When Ba4BrI3K8SSe11Y4 [Pm] is calculated with DFT (r2SCAN), the mean atomic volume is 33.2 Å³ per atom.
We ran Stillinger-Weber (force field) on ordered Cd0.8Zn0.2Se0.4S0.4Te0.2 [C2] and found that its mean atomic volume is 26.6 Å³ per atom.
When AsBrCl2 [P1] (pressure: 6 GPa) is calculated with rVV10, the mean atomic volume is 23.6 Å³ per atom.
We ran DFT-PBEsol on Cu2Sn3 [P63/mmc] and found that its mean atomic volume is 20.3 Å³ per atom.
We ran r2SCAN+rVV10 on Br4CuPd [C2/m] and found that its mean atomic volume is 26.4 Å³ per atom.
We ran r2SCAN+D3(BJ) on Al3Au2 [P-3m1] and found that its mean atomic volume is 17.4 Å³ per atom.
We ran r2SCAN+rVV10 on BrH2Np [R-3m] and found that its mean atomic volume is 16.9 Å³ per atom.
We ran MEAM (force field) on CoFe [C2/m] and found that its mean atomic volume is 11.5 Å³ per atom. Experimentally, CoFe (Pm-3m) has a volume of 11.66 Å³/atom (diffraction).
When BiNi2Te3 [R-3m] is calculated with r2SCAN+rVV10, the mean atomic volume is 23.9 Å³ per atom.
We ran DFT (r2SCAN) on BiTe2Y3 [C2/m] and found that its mean atomic volume is 30.1 Å³ per atom.
We ran DFT (r2SCAN) on Au5SrY4 [P4/mmm] and found that its mean atomic volume is 23.9 Å³ per atom.
When O31Sn16 [Fmm2] (NSP calculation) is calculated with DFT (r2SCAN), the mean atomic volume is 12.3 Å³ per atom.
We ran DFT (LDA) on SbScZn2 [I4/mmm] and found that its mean atomic volume is 17.9 Å³ per atom.
We ran DFT (r2SCAN) on Bi2GeO5 [Cmc21] and found that its mean atomic volume is 14.7 Å³ per atom. As measured, it has a volume of 14.46 Å³/atom (diffraction).
When O6Sr3U [P21/c] is calculated with DFT (r2SCAN), the mean atomic volume is 16.2 Å³ per atom. When it is measured, the volume is 16.09 Å³/atom (diffraction).
We ran DFT (LDA) on KAgZrF6 [P312] (at 5 GPa) and found that its mean atomic volume is 14.6 Å³ per atom.